LaCI [C2/m], sheet, 2 layers by PBE+D3(BJ) -> energy of cleavage 0.24 J m⁻²
Lu(BF4)F2 [P-4] by r2SCAN meta-GGA -> calculated smallest direct gap 7.96 eV
antiperovskite La3AlN [Pm-3m] by isotropic Eliashberg theory in PBEsol -> isotropic Eliashberg T<sub>c</sub> 0.2 K
MnO<sub>2</sub> [Cmcm] by r2SCAN+U -> maximum local magnetic moment 2.39 Bohr magnetons, magnetisation μ<sub>0M</sub> 0.00 T, lowest energy among non-FM spin configurations, referenced to FM -19 meV per magnetic atom; vs observed: MnO2 (rutile, P42/mnm): ordered moment 2.34 μB (for Mn, neutron scattering)
BaPdHg [P63/mmc] by r2SCAN meta-GGA -> magnetization M 0.00 μB per atom
Cs<sub>2</sub>TlF<sub>5</sub> [Cmcm] by HSE06 hybrid DFT -> calculated energy band gap 5.02 eV
zinc-blende AlAs [F-43m], +1% uniaxial strain along [001] by DFT-LDA -> calculated energy band gap 1.33 eV; vs observed: unstrained AlAs (F-43m): band gap 2.16 eV
TlAg3Te2 [C2/m] by DFT (PBE) -> density ρ 7.63 g/cm3, energy relative to competing phases -3 meV/atom, cohesive energy (E<sub>coh</sub>) 2.55 eV/atom
MoO2F2 [Cc] by r2SCAN meta-GGA -> ΔE<sub>f</sub> -2.40 eV/atom; vs observed: MoO2F2 (phase not stated): formation enthalpy -1200 kJ/mol, or -2.487 eV/atom (298 K)
B<sub>3</sub>PN<sub>2</sub> [Imm2] by DFT (PBEsol) -> ΔE<sub>f</sub> -0.63 eV/atom
Nd3HfSb5 [P63/mcm] by r2SCAN+rVV10 -> current spin polarization (I<sub>maj</sub> − I<sub>min</sub>)/(I<sub>maj</sub> + I<sub>min</sub>) 0.0 %, r.m.s. velocity on the Fermi surface 5.02 10⁵ m/s, smallest principal value of the plasma frequency tensor 1.88 eV, electron mean free path–resistivity product λρ_0 30.4 10⁻¹⁶ Ω m², ρλ along the best axis 16.0 10⁻¹⁶ Ω m², product of bulk resistivity and mean free path along the least favourable axis 55.2 10⁻¹⁶ Ω m²
ordered Mg<sub>0.5</sub>Zn<sub>0.5</sub>Te [R3m] by PET-OMAD-S (machine-learned potential) -> bulk modulus B 40 GPa
K<sub>2</sub>La<sub>2</sub>MnTe<sub>5</sub> [Cm] by r2SCAN meta-GGA -> density ρ 4.67 g/cm3, energy relative to competing phases 45 meV/atom, cohesive energy (E<sub>coh</sub>) 3.90 eV/atom
RaPdN<sub>2</sub> [P2/m] by r2SCAN meta-GGA -> volume 21.3 Å3/atom
CsGaTeSe [C2/m] by r2SCAN+rVV10 -> volume 37.0 Å3/atom
K<sub>4</sub>Mn<sub>3</sub>F<sub>12</sub> [I4/mmm] by r2SCAN+U -> volume 14.8 Å3/atom; vs observed: K4Mn3F12 (I41/amd): volume 14.97 Å³/atom (diffraction)